Calculated properties

GaV₂C MAX phase by rMS-RPBEl -> V/N 11.9 Å3/atom
SnCoF₆ in No. 87, moments aligned ferromagnetically by DFT (r2SCAN) -> V/N 15.0 Å3/atom [experiment: SnCoF6 (R-3): volume = 13.65 Å³/atom (diffraction)]
Cu₃NiY in No. 63 by DFT (r2SCAN) -> V/N 14.8 Å3/atom
InIr₂Sr₆ in No. 71 by DFT (r2SCAN) -> V/N 34.1 Å3/atom
Ga₅Co₄Mn in No. 123 by DFT (r2SCAN) -> V/N 12.1 Å3/atom
Rb₄ClBr₃ in No. 221, uniaxially strained by +2.4% along [110] by BEEF-vdW -> V/N 43.5 Å3/atom
Na4Ce3MnSe8 in R-3m by r²SCAN+rVV10 -> V/N 25.8 Å3/atom
RhNiYGe₂ in No. 119 by DFT (r2SCAN) -> V/N 16.8 Å3/atom